With DFT-r2SCAN, we obtain for Cs2Rb3UO6 (cesium rubidium uranium oxide) in #12 a TMF of 123 K and a Curie–Weiss θ of 122 K.
Calculations on Cs2AgF4 (cesium silver fluoride) in #139 with DFT-r2SCAN yield a TMF of 308 K, a Curie–Weiss θ of 308 K and a magnon band width of 387 meV. Measurements on Cs2AgF4 (Cmce) find a Curie-Weiss temperature of 30 K (from the paramagnetic susceptibility).
Calculations on C16H18Cu3N2O18P4 in #2 with r²SCAN+rVV10 yield a TMF of 107 K, a Curie–Weiss θ of -98 K, a magnon band width of 47 meV and a maximum spin wave speed c_max of 33 km/s.
With DFT-r2SCAN, we obtain for Ti2RhAu in I4/mmm a TMF of 292 K, a Curie–Weiss θ of 235 K and a magnon band width of 583 meV.
With r²SCAN+rVV10, we obtain for AgC2S2O6F6 in #2 a TMF of 172 K, a Curie–Weiss θ of -166 K, a magnon band width of 91 meV and a maximum spin wave speed c_max of 65 km/s.
With DFT-r2SCAN, we obtain for V5As (vanadium arsenide) in #65 a TMF of 86 K, a Curie–Weiss θ of 86 K and a magnon band width of 223 meV.
Calculations on AgAlCr4S8 (silver aluminum chromium sulfide) in #216 with DFT-r2SCAN yield a TMF of 257 K, a Curie–Weiss θ of 219 K, a magnon band width of 61 meV and a maximum spin wave speed c_max of 2.5 km/s.
Calculations on intermetallic Sc6FeGa2 in #189 with DFT-r2SCAN yield a TMF of 711 K, a Curie–Weiss θ of 711 K and a magnon band width of 269 meV.
Calculations on Ba6Mn5O15 (barium manganese oxide) in #155 with DFT-r2SCAN yield a TMF of 447 K, a Curie–Weiss θ of -454 K and a magnon velocity (minimum) of 3.0 km/s.
With DFT-r2SCAN, we obtain for AlRhO2 (aluminum rhodium oxide) in #194 a TMF of 133 K, a Curie–Weiss θ of 133 K and a magnon band width of 284 meV.
Calculations on K2Co(OH)6 in R-3 with r²SCAN+U yield a TMF of 1.3 K, a Curie–Weiss θ of -2.5 K, a magnon band width of 0.97 meV, a maximum spin wave speed c_max of 0.60 km/s and a magnon velocity (minimum) of 0.06 km/s.
With DFT-r2SCAN, we obtain for CaTi2O4 in Pnma a TMF of 364 K, a Curie–Weiss θ of -175 K and a maximum spin wave speed c_max of 85 km/s.
Calculations on Rb2MnSO4F3 in #14 with r²SCAN+U yield a TMF of 25 K, a Curie–Weiss θ of -25 K, a magnon band width of 3.3 meV and a maximum spin wave speed c_max of 1.8 km/s.
With r²SCAN+U, we obtain for K2FeF5·H2O in #15 a TMF of 6.2 K, a Curie–Weiss θ of -7.5 K, a magnon band width of 0.70 meV, a maximum spin wave speed c_max of 0.41 km/s and a magnon velocity (minimum) of 0.02 km/s.
With DFT-r2SCAN, we obtain for intermetallic CaY3Mg6 in #11 a TMF of 75 K, a Curie–Weiss θ of 67 K and a magnon band width of 164 meV.
With DFT-r2SCAN, we obtain for Sc6FeTe2 (scandium iron telluride) in #189 a TMF of 495 K, a Curie–Weiss θ of 495 K and a magnon band width of 217 meV.